DFT results

Within LDA, KAgMgS2 (P2/c) (remark: doubtful: it relaxed to a cell whose proportions differ from the given one's by over 8%) is found to have a theoretical smallest direct gap of 2.433 eV. Within r2SCAN, KBePO4 (Pna21) is found to have an electron Frohlich coupling of 3.35, an electron polaron binding of 201 meV, an electron polaron mass of 1.2 m_e, a hole Frohlich coupling of 8.61 and a mean longitudinal polar phonon of 57 meV. Within r²SCAN+SOC, holes in ordered Hg$_{0.25}$Cd$_{0.75}$Se (P$\bar{4}$3m) (remark: The undoped crystal's own electrons and holes change the coefficient by 10 μV/K or more up to 10¹⁸ per cm³ at 600 K and up to 10¹⁹ at 900 K, and the second set's often at heavier doping and lower temperature too. Those values, of which some even have their sign reversed, hang on the gap, and on giving electrons and holes the same relaxation time. r2SCAN usually makes a gap too narrow. HSE06 gives these bands a gap of 0.94 eV) is found to have a highest power factor over relaxation time (with a coefficient of at least 100 microvolt per K, 300 K) of 6.4 ×10¹⁰ W/(m K² s) and a highest power factor over relaxation time (with a coefficient of at least 100 microvolt per K, 600 K) of 27 ×10¹⁰ W/(m K² s). ordered ZnSe$_{0.8}$S$_{0.2}$ (R3m) (temperature: 900, carriers: holes, doping: 19) was studied in r²SCAN's bands with HSE06's correction to the gap (with spin-orbit coupling), where its theoretical band gap with spin-orbit coupling equals 2.26 eV. Experiment gives ZnSe0.8S0.2 (P63mc) a band gap of 2.84 eV (nanostructure, UV-vis absorption edge). Holes in SrAg$_{2}$Te$_{2}$ (P$\bar{3}$m1) was studied in r²SCAN+SOC, where its Seebeck coefficient at 900 K (doping 1e+18 per cm³) equals 608 μV/K, its Seebeck coefficient at 900 K (doping 1e+19 per cm³) equals 413 μV/K, its Seebeck coefficient at 900 K (doping 1e+20 per cm³) equals 230 μV/K and its Seebeck coefficient at 900 K (doping 1e+21 per cm³) equals 88 μV/K. Within r2SCAN, SiO$_{2}$ (silicon(IV) oxide) (I$\bar{4}$2d) is found to have a mean Bader basin volume (Si) of 2.7 Å³ and a mean Bader basin volume (O) of 18.9 Å³. Mg$_{2}$AgAl$_{3}$ (P6$_{3}$/mmc) was studied in r2SCAN, where its elastic constant (C11) equals 122 GPa, its elastic constant (C12) equals 58.0 GPa, its elastic constant (C13) equals 42.6 GPa, its elastic constant (C33) equals 146 GPa and its elastic constant (C44) equals 27.9 GPa. Within HSE12s, a neutral O interstitial in In2NP (Cm) (36-atom cell) is found to have a theoretical gap between filled and empty levels of 0.107 eV. Within r2SCAN, Ba2MgZn2 (C2/c) is found to have an elastic constant (C46) of -2.0 GPa. Within AM05, MoPt3 (Pm-3m) (+1.5% biaxial strain in the (001) plane) is found to have a volume of 15.1 Å³/atom. Within HSE06 with r²SCAN's spin-orbit shift, PtTeSe on Mo0.25W0.75S2 is found to have a theoretical lower sheet's gap of 2.05 eV and a theoretical upper sheet's gap of 1.13 eV. C$_{6}$H$_{12}$N$_{2}$O$_{5}$S (P$\bar{1}$) was studied in r²SCAN+SOC, where its r2SCAN gap with the coupling equals 3.25 eV.